With SevenNet-0 (machine-learned potential), we obtain for AuCeBaTe3 [Cmcm, #63] an atomic volume of 34 A^3/atom.

Calculations on C10H8Br4CdN2 [P21/c, #14] with r2SCAN+rVV10 yield a main component Vzz of the EFG tensor at N of -7.04 ×10²¹ V/m², a quadrupole asymmetry parameter for nitrogen of 0.22, a N quadrupolar coupling magnitude of 3.48 MHz, a highest pure quadrupole resonance frequency of nitrogen of 2.80 MHz, a main component Vzz of the EFG tensor at Cd of -5.91 ×10²¹ V/m² and a quadrupole asymmetry parameter for cadmium of 0.27.

With r2SCAN, we obtain for Au2AgGa [I-4] a theoretical density of 13.49 g cm⁻³, a decomposition energy ΔEd (compound minus competing phases) of 39 meV per atom, an E_coh of 3.25 eV/atom and a DOS at the Fermi level of 0.32 per eV per atom.

With r2SCAN+U, we obtain for Fe3OF5 [C2/m, #12] an average phonon frequency of the Fe atoms of 230 cm⁻¹, an average phonon frequency of the O atoms of 450 cm⁻¹ and an average phonon frequency of the F atoms of 283 cm⁻¹.

Calculations on La4SiSbS2 [P2/m] with r2SCAN+rVV10 yield an average La Bader charge of 1.60 e, an average Si Bader charge of -1.86 e, an average Sb Bader charge of -1.61 e and an average S Bader charge of -1.46 e.

With SevenNet-0 (machine-learned potential), we obtain for isoferroplatinum (Pt3Fe) (-0.8% biaxial strain parallel to (001)) (remark: not the ground state) an atomic volume of 15 A^3/atom. When unstrained Pt3Fe (Pm-3m) is measured, the volume is 14.42 Å³/atom (diffraction).

With r2SCAN, we obtain for diffusion of interstitial sulfur in fluorite-type calcium fluoride (q = -2) (remark: r2SCAN's barrier changed by -0.87 eV from the smaller supercell to the larger, so it may not be converged in the cell's size; In r2SCAN a form with the displaced host atom further from the guest, or the host further rearranged, lies up to 0.8 eV below the lowest compact form; The lowest form's or the saddle's largest moves, in the smaller cell and then in HSE06, add up to over 0.8 Å, so HSE06's value is less sure) a migration energy for two-dimensional diffusion in the (1 1 1) plane of 0.04 eV and an Em (3D, upper bound) of 0.10 eV.

Calculations on SrF2(110) (Fm-3m) on top of Sr3Sn2O7(100) (Cmcm) with r2SCAN+rVV10 with HSE06 band edges yield a valence band offset ΔEv (positive if lower in Sr3Sn2O7) of -3.20 eV and a conduction band offset ΔEc (positive if lower in Sr3Sn2O7) of 1.75 eV.

With r2SCAN with HSE06 band edges, we obtain for Sb on Ga's site in ZnInGaO4 [R3m] (in the growth that favours it most) a defect formation energy at the valence band maximum (q = +2) of -3.37 eV and a defect formation energy at the valence band maximum (q = 0) of 1.79 eV.

Calculations on AgPH2S4 [P1, #1] with HSE06 yield a calculated band gap of 3.5 eV.

With r2SCAN, we obtain for Nb5Hf [Cmmm, #65] a modulus of rigidity (G) of 36.5 GPa, an E-modulus of 101 GPa, a ν of 0.39, a theoretical density of 9.53 g cm⁻³, a bulk modulus of 157 GPa and an AU of 0.51.

Calculations on CuLaPbSe3 [Pnma, #62] (temperature: 300) with Boltzmann equation in r2SCAN yield a mean phonon Γ/ω at 300 K (r2SCAN BTE) of 15.51 %.

With r2SCAN, we obtain for CoNbB4 [P6/mmm, #191] a B–B nearest-neighbor distance of 1.77 Å, a nearest-neighbour bond length d(Co–B) of 2.22 Å and a nearest-neighbour bond length d(Nb–B) of 2.42 Å.

With r2SCAN, we obtain for GaPtNiHf [F-43m, #216] a theoretical density of 13.7 g cm⁻³.

With r2SCAN with spin–orbit coupling, we obtain for ZnGaAlTe2Se2 [P1] an intrinsic thermopower at 900 K of -150 uV/K.

Calculations on the (110) surface of Ta8Mo [I4/mmm] (13.9 Å film) with r2SCAN yield an electronic DOS in a window of about ±0.2 eV centered on the Fermi energy of 1.179 states/eV per atom.

Calculations on n-type conduction in strontium selenogallate [Cccm, #66] with r2SCAN with spin–orbit coupling yield a largest ratio of power factor to scattering time at 300 K of 3.9 ×10¹⁰ W/(m K² s), a largest ratio of power factor to scattering time at 600 K of 12 ×10¹⁰ W/(m K² s) and a largest ratio of power factor to scattering time at 900 K of 23 ×10¹⁰ W/(m K² s).

Calculations on InMg2N [Cmcm, #63] with r2SCAN (remark: elastically unstable) yield an elastic tensor component C11 of 190 GPa, an elastic tensor component C12 of 13.4 GPa, an elastic tensor component C13 of 37.6 GPa, an elastic tensor component C22 of 81.5 GPa, an elastic tensor component C23 of 60.5 GPa and an elastic tensor component C33 of 120 GPa.

With HSE06, we obtain for CuGaSe2(101) (I-42d) on top of CuInS2(101) (I-42d), coincidence cell 2 (remark: not checked against measurements) a valence band offset ΔEv (positive if lower in CuInS2) of 0.21 eV and a conduction band offset ΔEc (positive if lower in CuInS2) of 0.40 eV.

With r2SCAN, we obtain for Ca2Ni2Zn [Immm] an interband part of Im ε(ω) at a photon energy of 0.5 eV of 43, an interband part of Im ε(ω) at a photon energy of 0.75 eV of 30, an interband part of Im ε(ω) at a photon energy of 1 eV of 25, an interband part of Im ε(ω) at a photon energy of 1.25 eV of 21, an interband part of Im ε(ω) at a photon energy of 1.5 eV of 17 and an interband part of Im ε(ω) at a photon energy of 2 eV of 13.

With r2SCAN+rVV10, we obtain for InMgTlCl6 [P-31c, #163] a modulus of rigidity (G) of 8.9 GPa, an E-modulus of 23.5 GPa, a ν of 0.33, a theoretical density of 3.62 g cm⁻³, a bulk modulus of 20.0 GPa and an AU of 2.4.

With r2SCAN, we obtain for ZnSnPbSe3 [I4mm, #107] (under an applied pressure of 1 GPa) a relative change in volume ΔV/V0 of -2.464 %.

With AMSET without the carriers' screening of phonons (r2SCAN's bands fitted to HSE06's, with spin-orbit coupling), we obtain for SnPbCa2Te4 [R-3m, #166] (temperature: 900, bands: hse06, carriers: holes, doping: 19) a hole mobility at 900 K (AMSET) of 9 cm2/V·s, a μh (AMSET, 900 K, second-best axis) of 10 cm2/V·s, a relative contribution of polar optical phonons to hole scattering in the pure crystal at 900 K of 99 %, a polar optical phonon scattering rate of holes in the pure crystal at 900 K of 361.8 per ps, a μh (p = 10¹⁹ cm⁻³, 900 K, AMSET) of 8 cm2/V·s and a p-type conductivity at p = 10¹⁹ cm⁻³ and 900 K (AMSET) of 13 S/cm.

Calculations on ZrTiPt2 [Cm] with a learned potential, harmonic, on a structure that the potential relaxed and DFT didn't yield a frequency of the softest zone-centre optic mode with a machine-learning interatomic potential (negative when imaginary) of 11 cm⁻¹, a maximum phonon frequency at Γ from a machine-learned interatomic potential (no NAC) of 244 cm⁻¹, a lowest cell-doubling zone-boundary phonon frequency (MLIP, imaginary modes shown as negative) of 14 cm⁻¹, a MLIP minimum phonon frequency ω_min (negative if imaginary, otherwise 0) of -10 cm⁻¹ and a MLIP maximum phonon frequency of 262 cm⁻¹.

With r2SCAN+rVV10 with HSE06 band edges, we obtain for a LaOCl/InSe heterobilayer (remark: this method failed a lab check: barrier for holes) a valence band offset ΔEv (positive if lower in LaOCl) of 1.60 eV.

Calculations on AuSbF6 [Fm-3m, #225] with r2SCAN yield a valence-band separation Ev1 − Ev2 of 0.00 eV.

With HSE06, we obtain for diffusion of interstitial beryllium in monoclinic hafnia (q = +2) (remark: this method missed its lab check) a migration energy along the [0 0 1] direction of 0.60 eV.

Calculations on Nb2Ti2C3 [C2/m, #12] with r2SCAN yield an interband part of Im ε(ω) at a photon energy of 0.5 eV of 48, an interband part of Im ε(ω) at a photon energy of 0.75 eV of 33, an interband part of Im ε(ω) at a photon energy of 1 eV of 31, an interband part of Im ε(ω) at a photon energy of 1.25 eV of 29, an interband part of Im ε(ω) at a photon energy of 1.5 eV of 26 and an interband part of Im ε(ω) at a photon energy of 2 eV of 18.

With r2SCAN, we obtain for Nb6GeTe [Pm-3, #200] a theoretical density of 8.90 g cm⁻³, a decomposition energy ΔEd (compound minus competing phases) of 7 meV per atom, an E_coh of 5.89 eV/atom and a DOS at the Fermi level of 0.35 per eV per atom.

Calculations on Mn2Sr2NCl5 [P-421m, #113] with r2SCAN+U+rVV10 yield a magnetic moment of 0.0 μ_B/atom.

Calculations on an YH2(111) (Fm-3m)/ScRh3(111) (Pm-3m) stack with r2SCAN+rVV10 yield a work of separation (WoS) of 2.56 J m⁻², a minimum distance across the interface d_min of 1.70 Å and a Φ(YH2) − Φ(ScRh3) of -1.34 eV.

Calculations on sodium disulfate [P-1, #2] with r2SCAN yield a modulus of rigidity (G) of 17.6 GPa, an E-modulus of 44.6 GPa, a ν of 0.27, a theoretical density of 2.64 g cm⁻³, a bulk modulus of 31.1 GPa and an AU of 1.5. In the lab, it shows a density of 2.658 g/cm³.